HfH10C4Se2Cl4 (P21, 42 atoms per cell, 120 K, diffraction) | measured | unit cell volume 629.6 Å³
ZrC (Fm-3m, Z = 4, polycrystal, X-ray diffraction) | measured | unit cell volume 103.7 Å³